First-principles data

When Ba2VBr6 (#14) is calculated with r2SCAN+U+rVV10, the calculated smallest direct gap is 3.26 eV.

When LiTl2IrCl6 (#164) is calculated with r2SCAN+rVV10, the avg. Bader charge (Li) is 0.91 e, the avg. Bader charge (Tl) is 0.79 e, the avg. Bader charge (Ir) is 1.00 e and the avg. Bader charge (Cl) is -0.58 e.

We ran DFT (r2SCAN) on CaCdO2 (#123) and found that its calculated smallest direct gap is 1.86 eV. Experimentally, Cd0.5Ca0.5O (alloy, Fm-3m) has an optical gap of 2.83 eV.

When Hf2ZrSnS8 (C2/m) is calculated with BEEF-vdW (remark: doubtful: it includes the strain energy of another functional's geometry), the formation energy per atom is -1.28 eV per atom.

When Ca2In2Ga (#12) is calculated with DFT (r2SCAN), the stiffness coefficient c44 is 37.4 GPa, the stiffness coefficient c55 is 31.1 GPa, the stiffness coefficient c66 is 24.0 GPa, the stiffness coefficient c15 is -1.2 GPa, the stiffness coefficient c25 is 6.6 GPa and the stiffness coefficient c35 is -2.4 GPa.

When BaPd8As4 (#87) is calculated with DFT (r2SCAN) (remark: metallic, and in good metals electrons carry most of the heat), the Pugh's ratio B/G is 4.29, the longitudinal sound velocity v_L is 4.10 km s⁻¹, the shear wave velocity is 1.73 km s⁻¹, the v_m is 1.96 km s⁻¹, the T_D is 219 K and the lower limit of lattice thermal conductivity is 0.60 W/m·K.

When LiClO4·3H2O (#186) is calculated with r2SCAN+rVV10, the upper bound on the polarization switching barrier is 298 meV atom⁻¹, the upper bound on the polar well depth is 298 meV atom⁻¹, the upper limit of the intrinsic coercive field is 209 MV/cm and the energy of the nonpolar reference structure relative to the polar phase is 298 meV atom⁻¹.

We ran r2SCAN shifted to the HSE06 gap on Sr2PtH6 (#64) and found that its calculated absorption onset relative to the band gap is 0.06 eV, its photon energy at which the direct absorption coefficient reaches 10 μm⁻¹ is 2.15 eV, its coefficient of direct absorption for 589 nm light is 0.00 per μm and its photovoltaic efficiency limit of a 0.5 μm film from direct optical transitions is 19.7 %.

When SC16 GaAs (Pa-3) (+3% uniaxial strain along [001], other dimensions held) is calculated with Tersoff (force field), the lowest optical phonon frequency at Γ (imaginary shown as negative) is 73.51 cm-1.

We ran r2SCAN + SOC on ZnIn3AsSe4 (P1) and found that its intrinsic electrical conductivity divided by the relaxation time at 600 K is 3.6e-05 ×10¹⁸ per Ω m s and its intrinsic electrical conductivity divided by the relaxation time at 900 K is 0.0033 ×10¹⁸ per Ω m s.

We ran DFT (r2SCAN) on Zr8O2N3 (#12) and found that its lightness in the CIE L*a*b* color space is 74, its color coordinate a* is 2, its CIE b* is 2 and its C*_ab is 3.

When InGeTe3 (#148) (calculated at 300 K) is calculated with r2SCAN+rVV10, the cubic-to-harmonic force ratio in percent at classical thermal displacements is 19, the percent 4-phonon contribution to τ⁻¹ of heat-carrying phonons is 7 and the 100 × κ_C/(κ_P + κ_C) is 6.

We ran DFT (r2SCAN) on epsilon-Fe2N (P-31m) (remark: In frozen waves, with the same functional and other k-points, the mode nearest to the one at 231 cm⁻¹ lies at 216, so that frequency is doubtful; In frozen waves, with the same functional and other k-points, the mode nearest to the one at 572 cm⁻¹ lies at 600, so that frequency is doubtful) and found that its dω_max/dP is 4.7 cm-1/GPa, its mode Grüneisen parameter γ(ω_max) is 1.38, its smallest Gruneisen parameter of phonon modes at 50 cm-1 and above is 0.6 and its B_0 is 169 GPa. Measurements on Fe2N (ζ, Pbcn) find a bulk modulus of 162 GPa.

We ran r2SCAN+rVV10 with HSE06 band edges on magnesium at the gallium position in Ga4GeSb2Te (#121) and found that its ε(0/-1) − E_v is 0.01 eV and its E_c − ε(0/-1) is 0.90 eV.

We ran r2SCAN+rVV10 on ZnGa2O4(110) (Fd-3m) with a LaYO3(100) (Pnma) overlayer and found that its ideal work of separation is 2.45 J m⁻², its d_min (film–substrate) is 1.86 Å and its interface dipole Δ is -2.07 eV.

We ran r2SCAN+rVV10 on Ba2Pd2Ga (#166) and found that its real dielectric function ε_1(633 nm) is -2.2 and its imaginary part of the dielectric constant at a wavelength of 633 nm is 6.9.

We ran hybrid DFT (HSE06) on potassium scandium molybdate (KScMo2O8) (#164) and found that its calculated band gap E_g is 5.19 eV.

When Tl3Mn2UTe6 (#12) is calculated with r2SCAN+rVV10, the distance to the convex hull is 15 meV atom⁻¹, the atomization energy per atom is 3.49 eV per atom, the crystallographic density D_x is 7.67 g cm⁻³ and the ΔH_f (incl. SOC) is -0.551 eV per atom.

We ran DFT (r2SCAN) on La7PN5 (#63) and found that its EFG tensor eigenvalue V_zz for P is -2.27 ×10²¹ V/m² and its quadrupole asymmetry parameter for phosphorus is 0.13.

When Fr2Rb3IO6 (C2/m) is calculated with DFT (r2SCAN), the m_e* is 0.39 m_e.

We ran r2SCAN+U+rVV10 on Tl2GaCrCl6 (#2) and found that its average volume per atom is 25.8 Å³ per atom.

When AgIn2Au (#107) is calculated with DFT-PBEsol (remark: without LO-TO splitting), the top zone-centre optical mode is 166 cm-1.

When Cs2KTl3Br6 (#12) is calculated with r2SCAN + SOC, the spin splitting of the valence band is 0.00 meV, the linear-in-k valence-band spin-splitting parameter is 0.00 eV Å, the spin splitting of the conduction band is 0.00 meV and the spin-splitting coefficient α for conduction electrons is 0.00 eV Å.

We ran r2SCAN + SOC on holes in inverse perovskite Sr3PbO (remark: The undoped crystal's own electrons and holes change the coefficient by 10 μV/K or more up to 10¹⁹ per cm³ at 300 K, up to 10¹⁹ at 600 K and up to 10²⁰ at 900 K, and the second set's often at heavier doping and lower temperature too. Those values hang on the gap, and on giving electrons and holes the same relaxation time. r2SCAN usually makes a gap too narrow. HSE06 gives these bands a gap of 0.02 eV) and found that its 600 K Seebeck coefficient when doped to 1e+18 carriers per cubic centimeter is 36 μV K⁻¹, its 600 K Seebeck coefficient when doped to 1e+19 carriers per cubic centimeter is 86 μV K⁻¹ and its 600 K Seebeck coefficient when doped to 1e+20 carriers per cubic centimeter is 81 μV K⁻¹.

When Ba3SmRhO6 (#167) is calculated with hybrid DFT (HSE06) (remark: 4f levels left out), the calculated band gap E_g is 3.70 eV.

We ran r2SCAN + SOC on Mn3Co (#71) and found that its magnetocrystalline anisotropy constant is 0.72 MJ/m³ and its magnetocrystalline anisotropy (MCA) is 0.058 meV per magnetic atom.

We ran DFT (r2SCAN) on NaAg2RhF8 (#2) and found that its distance to the convex hull is 32 meV atom⁻¹, its atomization energy per atom is 3.38 eV per atom and its crystallographic density D_x is 4.67 g cm⁻³.

We ran DFT (r2SCAN) on Mg4IrAu2 (#166) and found that its avg. Bader charge (Mg) is 1.58 e, its avg. Bader charge (Ir) is -1.98 e and its avg. Bader charge (Au) is -2.17 e.

When MnTi2O6 (P42/mnm) is calculated with hybrid DFT (HSE06), the magnetic moment is 0.00 Bohr magnetons per atom.

We ran DFT (r2SCAN) on SrCoIn4 (#51) and found that its logarithmic volume derivative of the magnetic moment is 5.83 and its bulk modulus −V(∂P/∂V) is 50.9 GPa.

When C10H14LiN5O3 (#2) is calculated with r2SCAN+rVV10, the incompressibility is 7 GPa.

We ran DFT (r2SCAN) on Nb6Mo5Zn (#71) and found that its plasma energy ħω_p is 4.63 eV, its √⟨v_F²⟩ is 4.78 ×10⁵ m/s, its resistivity–mean free path product (ρλ) is 11.8 ×10⁻¹⁶ Ω m², its lowest plasma frequency ω_p is 4.20 eV, its highest plasma frequency ω_p in any direction is 4.99 eV and its resistivity–mean free path product along the best axis is 9.99 ×10⁻¹⁶ Ω m².